Calculated properties

compound	symmetry	case	method	remark	cell volume per atom [Å³/atom]	experiment
Hf3MoN4	I4/mmm	-	r2SCAN meta-GGA	-	11.3	-
Mg3PtAl3Sn2	P-62m	-	r2SCAN meta-GGA	-	19.9	-
CrCuGa2Rh4	P4/mmm	at 7.5 gigapascals	DFT (PBEsol)	-	12.7	-
Ag3Br8Zr	R-3m	-	r2SCAN+rVV10	-	28.4	-
BiPt8Sr3	R3m	-	r2SCAN meta-GGA	-	19.8	-
MoTi2Zr	P4/mmm	-	SCAN	-	18.0	-
MoO7Pr3	P2_12_12_1	-	r2SCAN+U	-	14.7	volume 14.21 Å³/atom (293 K, diffraction)
S6SrY4	Cmcm	-	r2SCAN meta-GGA	-	23.4	-
CdC2N2S2	C2/c	-	PET-OMAD-S (machine-learned potential)	-	18.8	-
Mg3LuTi2N3O3	C2/m	-	DFT (PBEsol)	-	10.1	-
AgF2Rb	R-3m	-	DFT-LDA	-	21.9	-
BaRh6Si4	P-6m2	-	BLYP	-	16.3	-
GeSe2	P6_3mc	-	rVV10	doubtful: it relaxed to a cell whose proportions differ from the given one's by over 8%	23.2	-
Al2Cu2SSeTe2	C2	-	PBE0	-	23.6	-
O6Rb2Zn5	P-4m2	-	HSE06 hybrid DFT	-	14.8	-
Cu3SSe	P6_3mc	-	r2SCAN meta-GGA	-	16.9	-
Cl3MnRb	P4/mbm	all spins aligned parallel	DFT-LDA	-	23.5	-
As4Cd5Mg	I4_1/a	-	r2SCAN+rVV10	-	25.1	-
Sn3Tl5	P4/mmm	-	HSE06 hybrid DFT	doubtful: it relaxed to a cell whose proportions differ from the given one's by over 8%	29.8	-
Cu2NTa4	Fd-3m	-	r2SCAN meta-GGA	-	14.0	-
kagome Fe3Sn2	R-3m	-	r2SCAN meta-GGA	-	16.4	-
MoNbV4	I-4m2	-	r2SCAN+SOC	-	14.6	-
AgBiC2O6	C2/c	-	r2SCAN meta-GGA	-	13.2	-
CoPt3	C2/m	all spins aligned parallel	DFT (PBEsol)	-	14.1	CoPt3 (Pm-3m): volume 14.06 Å³/atom (diffraction)
rutile IrO2	-	-1% [100] uniaxial strain	HISS	-	10.3	unstrained IrO2 (P42/mnm): volume 10.68 Å³/atom (diffraction)
AlCuW	Imma	-	DFT (PBEsol)	-	13.2	-
Ag2BiCsS3	P2_1/c	-	r2SCAN meta-GGA	-	27.1	volume 26.34 Å³/atom (diffraction)
GeSi7	R3m	-	BEEF-vdW	-	20.8	-
Ba2F6Pd	I4/mmm	-	MACE-MPA-0 (machine-learned potential)	doubtful: it relaxed to a cell whose proportions differ from the given one's by over 8%	16.9	Ba2F6Pd (Cmce): volume 18.02 Å³/atom (diffraction)
Hf2Se6Ta	R-3	(0001) plane strained biaxially by -1.6%	rev-vdW-DF2	-	23.0	-
BaO3Rh	R-3m	-	r2SCAN meta-GGA	-	14.0	BaO3Rh (P63/mmc): volume 13.78 Å³/atom (diffraction)
As3Pd2Sr3	Cmcm	-	r2SCAN meta-GGA	-	24.7	-